- Mg2SiO4 (Imma, 56 atoms per cell, diffraction): unit cell volume (measured) 538.7 Å³
- AgMgF3 (Pm-3m, 5 atoms per cell, powder): unit cell volume (measured) 60.14 Å³
- Os (hcp, P63/mmc, 2 atoms per cell, 298 K): unit cell volume (measured) 27.82 Å³
- Sc2Be17 (Th2Zn17 type, R-3m, hexagonal axes, Z = 3): unit cell volume (measured) 564.2 Å³
- U3Si2 (tetragonal, P4/mbm, 10 atoms per cell): unit cell volume (measured) 209.6 Å³
- TiCr2 (C15, Fd-3m, Z = 8, Ti positions partly replaced by Cr): unit cell volume (measured) 332.8 Å³
- CuH6C6BrNO4 (P21/c, Z = 4, 173 K, diffraction): unit cell volume (measured) 864.8 Å³
- Rh2MnPb (L21, Fm-3m, 16 atoms per cell, 298 K): unit cell volume (measured) 253.9 Å³
- Mn2Hg2SF6 (Fd-3m, Z = 8, diffraction): unit cell volume (measured) 1315 Å³
- Tm (hexagonal, P63/mmc, 2 atoms per cell): unit cell volume (measured) 60.16 Å³
- Ta2VC2 (R-3m, hexagonal axes, Z = 3, hexagonal cell, X-ray powder diffraction): unit cell volume (measured) 175.1 Å³
- LiH6C6NO4 (P21/c, Z = 4, 130 K, diffraction): unit cell volume (measured) 689.1 Å³
- Ag3AuSe2 (β (low-temperature, cI48), I4132, Z = 8): unit cell volume (measured) 985.1 Å³
- TiN (fcc rocksalt, Fm-3m, Z = 4, ceramic, X-ray diffraction): unit cell volume (measured) 76.33 Å³
- C8H4F2INO (P-1, Z = 2, 90 K, diffraction): unit cell volume (measured) 430.9 Å³
- CoSi2 (Fm-3m, Z = 4, 300 K): unit cell volume (measured) 154.4 Å³
- Rb7NbAs4 (Pmn21, 24 atoms per cell): unit cell volume (measured) 868.3 Å³
- PuGa3 (Ni3Sn type, P63/mmc, Z = 2): unit cell volume (measured) 156.1 Å³
- Hf2Cs(PO4)3 (rhombohedral, R-3c, hexagonal axes, Z = 6): unit cell volume (measured) 1567 Å³
- C8H12CuN6O6 (P-1, Z = 1, 123 K, diffraction): unit cell volume (measured) 333 Å³
- Na3SrLaZnSi6O17 (Pcca, Z = 4, diffraction): unit cell volume (measured) 1432 Å³
- CsLiH4SO5 (Cm, 24 atoms per cell, diffraction): unit cell volume (measured) 308.2 Å³
- Nb2AsC (MAX phase, P63/mmc, 8 atoms per cell): unit cell volume (measured) 112.9 Å³
- BaAlF5 (P21, Z = 4, diffraction): unit cell volume (measured) 377 Å³